r²SCAN gives ordered ZnSn$_{0.5}$Ge$_{0.5}$N$_{2}$ [Pmn2$_{1}$] a lattice vibrational entropy at 50 K of 4.0 J/(mol K), a lattice vibrational entropy at 100 K of 18.4 J/(mol K), a lattice vibrational entropy at 200 K of 48.4 J/(mol K), a lattice vibrational entropy at 298 K of 74.4 J/(mol K), a lattice vibrational entropy at 600 K of 132.8 J/(mol K) and a lattice vibrational entropy at 1000 K of 180.8 J/(mol K).
r²SCAN predicts that scheelite-type SrMoO4 [I41/a] has a lattice vibrational entropy at 50 K of 10.8 J/(mol K), a lattice vibrational entropy at 100 K of 39.0 J/(mol K), a lattice vibrational entropy at 200 K of 93.0 J/(mol K), a lattice vibrational entropy at 298 K of 135.0 J/(mol K), a lattice vibrational entropy at 600 K of 223.8 J/(mol K) and a lattice vibrational entropy at 1000 K of 295.8 J/(mol K). When it is measured, the standard entropy is 136.4 J/(mol K) (298.15 K, authors' earlier low-temperature heat capacity).
r²SCAN gives Rb4Ca3H10 [I4/mmm] a lattice vibrational entropy at 50 K of 61 J/(mol K), a lattice vibrational entropy at 100 K of 148 J/(mol K), a lattice vibrational entropy at 200 K of 280 J/(mol K), a lattice vibrational entropy at 298 K of 384 J/(mol K), a lattice vibrational entropy at 600 K of 615 J/(mol K) and a lattice vibrational entropy at 1000 K of 813 J/(mol K).
r²SCAN gives Hf$_{5}$Te$_{4}$ [I4/m] a lattice vibrational entropy at 50 K of 51.3 J/(mol K), a lattice vibrational entropy at 100 K of 147.6 J/(mol K), a lattice vibrational entropy at 200 K of 282.6 J/(mol K), a lattice vibrational entropy at 298 K of 368.1 J/(mol K), a lattice vibrational entropy at 600 K of 522.0 J/(mol K) and a lattice vibrational entropy at 1000 K of 636.3 J/(mol K).
r²SCAN gives Ca$_{3}$(BH$_{4}$)$_{3}$(BO$_{3}$) [Cmc2$_{1}$] a lattice vibrational entropy at 50 K of 13 J/(mol K), a lattice vibrational entropy at 100 K of 62 J/(mol K), a lattice vibrational entropy at 200 K of 172 J/(mol K), a lattice vibrational entropy at 298 K of 264 J/(mol K), a lattice vibrational entropy at 600 K of 486 J/(mol K) and a lattice vibrational entropy at 1000 K of 697 J/(mol K).
r²SCAN predicts that BaGa(BO$_{3}$)F$_{2}$ [P6$_{3}$/m] has a lattice vibrational entropy at 50 K of 14.4 J/(mol K), a lattice vibrational entropy at 100 K of 49.6 J/(mol K), a lattice vibrational entropy at 200 K of 115.2 J/(mol K), a lattice vibrational entropy at 298 K of 167.2 J/(mol K), a lattice vibrational entropy at 600 K of 280.8 J/(mol K) and a lattice vibrational entropy at 1000 K of 375.2 J/(mol K).
r2SCAN+rVV10 gives K$_{2}$PtSe$_{2}$ [Immm] a lattice vibrational entropy at 50 K of 28.0 J/(mol K), a lattice vibrational entropy at 100 K of 78.5 J/(mol K), a lattice vibrational entropy at 200 K of 151.5 J/(mol K), a lattice vibrational entropy at 298 K of 199.0 J/(mol K), a lattice vibrational entropy at 600 K of 284.0 J/(mol K) and a lattice vibrational entropy at 1000 K of 347.5 J/(mol K).
r2SCAN+rVV10 predicts that ordered InAs$_{0.5}$P$_{0.5}$ [I$\bar{4}$2d] has a lattice vibrational entropy at 50 K of 10.6 J/(mol K), a lattice vibrational entropy at 100 K of 26.6 J/(mol K), a lattice vibrational entropy at 200 K of 52.2 J/(mol K), a lattice vibrational entropy at 298 K of 70.0 J/(mol K), a lattice vibrational entropy at 600 K of 103.4 J/(mol K) and a lattice vibrational entropy at 1000 K of 128.6 J/(mol K).
r²SCAN predicts that SrMgSn(PO$_{4}$)$_{2}$ [P$\bar{1}$] has a lattice vibrational entropy at 50 K of 27 J/(mol K), a lattice vibrational entropy at 100 K of 82 J/(mol K), a lattice vibrational entropy at 200 K of 181 J/(mol K), a lattice vibrational entropy at 298 K of 261 J/(mol K), a lattice vibrational entropy at 600 K of 441 J/(mol K) and a lattice vibrational entropy at 1000 K of 593 J/(mol K).
r²SCAN gives Li$_{2}$ZrTeO$_{6}$ [R3] a lattice vibrational entropy at 50 K of 6 J/(mol K), a lattice vibrational entropy at 100 K of 31 J/(mol K), a lattice vibrational entropy at 200 K of 101 J/(mol K), a lattice vibrational entropy at 298 K of 166 J/(mol K), a lattice vibrational entropy at 600 K of 313 J/(mol K) and a lattice vibrational entropy at 1000 K of 433 J/(mol K).
r²SCAN predicts that A15 Mo$_{3}$Ga [Pm$\bar{3}$n] has a lattice vibrational entropy at 50 K of 5.2 J/(mol K), a lattice vibrational entropy at 100 K of 28.4 J/(mol K), a lattice vibrational entropy at 200 K of 77.2 J/(mol K), a lattice vibrational entropy at 298 K of 112.4 J/(mol K), a lattice vibrational entropy at 600 K of 179.2 J/(mol K) and a lattice vibrational entropy at 1000 K of 229.6 J/(mol K).
r²SCAN gives CaIrO3-type MgSiO$_{3}$ a lattice vibrational entropy at 50 K of 1.0 J/(mol K), a lattice vibrational entropy at 100 K of 7.0 J/(mol K), a lattice vibrational entropy at 200 K of 30.0 J/(mol K), a lattice vibrational entropy at 298 K of 56.5 J/(mol K), a lattice vibrational entropy at 600 K of 124.5 J/(mol K) and a lattice vibrational entropy at 1000 K of 183.0 J/(mol K). Experiment gives MgSiO3 (enstatite, Pbca) a standard entropy of 67.9 J/(mol K) (298 K).
r²SCAN predicts that In$_{2}$(HPO$_{3}$)$_{3}$ [P6$_{3}$/m] has a lattice vibrational entropy at 50 K of 32 J/(mol K), a lattice vibrational entropy at 100 K of 90 J/(mol K), a lattice vibrational entropy at 200 K of 199 J/(mol K), a lattice vibrational entropy at 298 K of 287 J/(mol K), a lattice vibrational entropy at 600 K of 495 J/(mol K) and a lattice vibrational entropy at 1000 K of 680 J/(mol K).
r²SCAN predicts that Zn$_{3}$BeS$_{4}$ [P$\bar{4}$3m] has a lattice vibrational entropy at 50 K of 16.8 J/(mol K), a lattice vibrational entropy at 100 K of 58.4 J/(mol K), a lattice vibrational entropy at 200 K of 140.0 J/(mol K), a lattice vibrational entropy at 298 K of 204.8 J/(mol K), a lattice vibrational entropy at 600 K of 332.8 J/(mol K) and a lattice vibrational entropy at 1000 K of 432.8 J/(mol K).
r²SCAN predicts that YBiMg$_{2}$O$_{6}$ [R3] has a lattice vibrational entropy at 50 K of 9 J/(mol K), a lattice vibrational entropy at 100 K of 38 J/(mol K), a lattice vibrational entropy at 200 K of 114 J/(mol K), a lattice vibrational entropy at 298 K of 183 J/(mol K), a lattice vibrational entropy at 600 K of 335 J/(mol K) and a lattice vibrational entropy at 1000 K of 457 J/(mol K).
r2SCAN+rVV10 gives IOF$_{3}$ [P2$_{1}$2$_{1}$2$_{1}$] a lattice vibrational entropy at 50 K of 18.5 J/(mol K), a lattice vibrational entropy at 100 K of 47.5 J/(mol K), a lattice vibrational entropy at 200 K of 96.5 J/(mol K), a lattice vibrational entropy at 298 K of 134.0 J/(mol K), a lattice vibrational entropy at 600 K of 211.5 J/(mol K) and a lattice vibrational entropy at 1000 K of 273.0 J/(mol K).
r²SCAN predicts that AgCu$_{2}$PdF$_{8}$ [C2/m] has a lattice vibrational entropy at 50 K of 35 J/(mol K), a lattice vibrational entropy at 100 K of 106 J/(mol K), a lattice vibrational entropy at 200 K of 239 J/(mol K), a lattice vibrational entropy at 298 K of 337 J/(mol K), a lattice vibrational entropy at 600 K of 533 J/(mol K) and a lattice vibrational entropy at 1000 K of 683 J/(mol K).
r2SCAN+rVV10 gives Cs$_{2}$La$_{2}$CeS$_{6}$ [C2/m] a lattice vibrational entropy at 50 K of 67 J/(mol K), a lattice vibrational entropy at 100 K of 165 J/(mol K), a lattice vibrational entropy at 200 K of 317 J/(mol K), a lattice vibrational entropy at 298 K of 418 J/(mol K), a lattice vibrational entropy at 600 K of 604 J/(mol K) and a lattice vibrational entropy at 1000 K of 742 J/(mol K).
r²SCAN gives Na$_{3}$Ga(HPO$_{4}$)(PO$_{4}$)(OH) [C2/m] a lattice vibrational entropy at 50 K of 24 J/(mol K), a lattice vibrational entropy at 100 K of 78 J/(mol K), a lattice vibrational entropy at 200 K of 194 J/(mol K), a lattice vibrational entropy at 298 K of 292 J/(mol K), a lattice vibrational entropy at 600 K of 515 J/(mol K) and a lattice vibrational entropy at 1000 K of 706 J/(mol K).
r²SCAN gives ZrCoP [Pnma] a lattice vibrational entropy at 50 K of 2.7 J/(mol K), a lattice vibrational entropy at 100 K of 16.2 J/(mol K), a lattice vibrational entropy at 200 K of 47.7 J/(mol K), a lattice vibrational entropy at 298 K of 72.6 J/(mol K), a lattice vibrational entropy at 600 K of 121.2 J/(mol K) and a lattice vibrational entropy at 1000 K of 158.7 J/(mol K).
r²SCAN gives CaSiP2 [P41212] a lattice vibrational entropy at 50 K of 6.8 J/(mol K), a lattice vibrational entropy at 100 K of 27.2 J/(mol K), a lattice vibrational entropy at 200 K of 68.0 J/(mol K), a lattice vibrational entropy at 298 K of 100.0 J/(mol K), a lattice vibrational entropy at 600 K of 164.4 J/(mol K) and a lattice vibrational entropy at 1000 K of 214.0 J/(mol K).
r2SCAN+U+rVV10 gives CdCl2-type NiCl2 [R-3m] a lattice vibrational entropy at 50 K of 6.6 J/(mol K), a lattice vibrational entropy at 100 K of 24.9 J/(mol K), a lattice vibrational entropy at 200 K of 61.2 J/(mol K), a lattice vibrational entropy at 298 K of 87.6 J/(mol K), a lattice vibrational entropy at 600 K of 137.7 J/(mol K) and a lattice vibrational entropy at 1000 K of 175.5 J/(mol K). Measurements on NiCl2 (R-3m) find a standard entropy of 97.65 J/(mol K) (298.15 K).
r2SCAN+rVV10 predicts that BaAgAuSiTe$_{4}$ [C2] has a lattice vibrational entropy at 50 K of 101.6 J/(mol K), a lattice vibrational entropy at 100 K of 195.2 J/(mol K), a lattice vibrational entropy at 200 K of 313.6 J/(mol K), a lattice vibrational entropy at 298 K of 388.8 J/(mol K), a lattice vibrational entropy at 600 K of 525.6 J/(mol K) and a lattice vibrational entropy at 1000 K of 626.4 J/(mol K).
r²SCAN predicts that ZnSe [R3m] has a lattice vibrational entropy at 50 K of 9.6 J/(mol K), a lattice vibrational entropy at 100 K of 26.6 J/(mol K), a lattice vibrational entropy at 200 K of 54.2 J/(mol K), a lattice vibrational entropy at 298 K of 72.6 J/(mol K), a lattice vibrational entropy at 600 K of 106.4 J/(mol K) and a lattice vibrational entropy at 1000 K of 131.6 J/(mol K). When ZnSe (α, F-43m) is measured, the standard entropy is 68.1 J/(mol K) (298.15 K, Knudsen effusion).
r²SCAN gives ScAl$_{2}$CON [R$\bar{3}$m] a lattice vibrational entropy at 50 K of 1.8 J/(mol K), a lattice vibrational entropy at 100 K of 10.8 J/(mol K), a lattice vibrational entropy at 200 K of 42.6 J/(mol K), a lattice vibrational entropy at 298 K of 77.4 J/(mol K), a lattice vibrational entropy at 600 K of 160.8 J/(mol K) and a lattice vibrational entropy at 1000 K of 232.2 J/(mol K).
r²SCAN gives Li$_{3}$AuS$_{2}$ [Ibam] a lattice vibrational entropy at 50 K of 19.8 J/(mol K), a lattice vibrational entropy at 100 K of 52.2 J/(mol K), a lattice vibrational entropy at 200 K of 116.4 J/(mol K), a lattice vibrational entropy at 298 K of 166.2 J/(mol K), a lattice vibrational entropy at 600 K of 263.4 J/(mol K) and a lattice vibrational entropy at 1000 K of 338.4 J/(mol K).
r2SCAN+rVV10 predicts that Fr$_{2}$Ag$_{2}$ZrSe$_{4}$ [C222] has a lattice vibrational entropy at 50 K of 99.0 J/(mol K), a lattice vibrational entropy at 100 K of 205.2 J/(mol K), a lattice vibrational entropy at 200 K of 341.1 J/(mol K), a lattice vibrational entropy at 298 K of 425.7 J/(mol K), a lattice vibrational entropy at 600 K of 580.5 J/(mol K) and a lattice vibrational entropy at 1000 K of 694.8 J/(mol K).
r²SCAN gives GaN [P4$_{2}$/mnm] a lattice vibrational entropy at 50 K of 1.4 J/(mol K), a lattice vibrational entropy at 100 K of 7.0 J/(mol K), a lattice vibrational entropy at 200 K of 20.6 J/(mol K), a lattice vibrational entropy at 298 K of 33.0 J/(mol K), a lattice vibrational entropy at 600 K of 61.6 J/(mol K) and a lattice vibrational entropy at 1000 K of 85.4 J/(mol K). Measurements on GaN (P63mc) find a standard entropy of 36.4 J/(mol K) (at 298 K, by low-temperature heat-capacity calorimetry).
r2SCAN+rVV10 gives SrYAgTe2Se [Cmcm] a lattice vibrational entropy at 50 K of 44.4 J/(mol K), a lattice vibrational entropy at 100 K of 114.0 J/(mol K), a lattice vibrational entropy at 200 K of 206.4 J/(mol K), a lattice vibrational entropy at 298 K of 264.0 J/(mol K), a lattice vibrational entropy at 600 K of 367.2 J/(mol K) and a lattice vibrational entropy at 1000 K of 443.4 J/(mol K).
r2SCAN+U gives CrNb$_{3}$(PO$_{4}$)$_{6}$ [R3] a lattice vibrational entropy at 50 K of 37 J/(mol K), a lattice vibrational entropy at 100 K of 133 J/(mol K), a lattice vibrational entropy at 200 K of 343 J/(mol K), a lattice vibrational entropy at 298 K of 534 J/(mol K), a lattice vibrational entropy at 600 K of 983 J/(mol K) and a lattice vibrational entropy at 1000 K of 1374 J/(mol K).
r²SCAN gives CsCl-type ScZn a lattice vibrational entropy at 50 K of 7.2 J/(mol K), a lattice vibrational entropy at 100 K of 24.2 J/(mol K), a lattice vibrational entropy at 200 K of 51.8 J/(mol K), a lattice vibrational entropy at 298 K of 70.2 J/(mol K), a lattice vibrational entropy at 600 K of 104.0 J/(mol K) and a lattice vibrational entropy at 1000 K of 129.4 J/(mol K).
r²SCAN predicts that Sr4Zr4O11 [P1] has a lattice vibrational entropy at 50 K of 36 J/(mol K), a lattice vibrational entropy at 100 K of 131 J/(mol K), a lattice vibrational entropy at 200 K of 317 J/(mol K), a lattice vibrational entropy at 298 K of 464 J/(mol K), a lattice vibrational entropy at 600 K of 764 J/(mol K) and a lattice vibrational entropy at 1000 K of 998 J/(mol K).